Calculated properties

Formula; Symmetry; System; experiment; Method; Remark; Result
δ-TaN; Fm-3m; -; TaN (hexagonal): Young's modulus 590 GPa; DFT (PBE); -; "mean density of states in a window of roughly ±0.2 eV centred on E_F 0.384 states/eV per atom; avg. Fermi velocity v_F 9.994 10⁵ m/s; arithmetic mean of the Voigt and Reuss shear moduli 105.5 GPa; Hill-averaged Young's modulus 286.1 GPa; elastic stiffness constant C11 704.3 GPa; elastic stiffness constant C12 146.2 GPa"
Ba3Ho4O9; R32; -; -; DFT (r2SCAN); 4f moments left out; net magnetic moment μ 0.00 Bohr magnetons per atom
Re2Os5B4; R3m; -; -; DFT (PBE); -; "density ρ 17.78 g/cm^3; cohesion energy 7.70 eV/atom; density of states at the Fermi energy 0.42 per eV per atom"
aluminum sulfide (Al2S3); No. 167; -; -; PET-OMAD-S (machine-learned potential); -; volume 17.1 Å³/atom
potassium strontium carbonate fluoride (KSr(CO3)F); No. 187; -; optical gap 6.36 eV (single crystal, UV transmission cut-off wavelength); hybrid DFT (HSE06); -; theoretical energy gap 5.91 eV
Tl4WO5; No. 4; -; -; DFT (r2SCAN); -; "density ρ 7.25 g/cm^3; signed distance to the hull of all other phases (positive above) 36 meV atom⁻¹; cohesion energy 4.45 eV/atom"
double perovskite Sr2CoTeO6; -; -; -; r2SCAN+U; -; "density ρ 6.02 g/cm^3; signed distance to the hull of all other phases (positive above) -46 meV atom⁻¹"
wurtzite indium antimonide; -; -; InSb (sphalerite, F-43m): band gap 0.17 eV (300 K, direct); HSEsol; -; theoretical energy gap 0.43 eV
CsKS3; No. 36; -; -; GW (G₀W₀@r2SCAN); -; theoretical energy gap 3.49 eV
Ba2Pd12In5; No. 166; -; -; DFT (r2SCAN); -; "density ρ 9.57 g/cm^3; cohesion energy 3.92 eV/atom; density of states at the Fermi energy 0.32 per eV per atom"
AlB2-type scandium diboride; No. 191; biaxially strained by -0.8% in the (10-10) plane; -; DFT (PBE); -; "mean density of states in a window of roughly ±0.2 eV centred on E_F 0.306 states/eV per atom; avg. Fermi velocity v_F 5.993 10⁵ m/s; strain-induced change in total energy 1.936 meV atom⁻¹; mean in-plane stress σ_∥ (positive = tensile) -4.025 GPa"
(010)-oriented TiW surface; No. 65; film thickness 13.7 Å; -; EAM (force field); -; surface formation energy 1.93 J/m2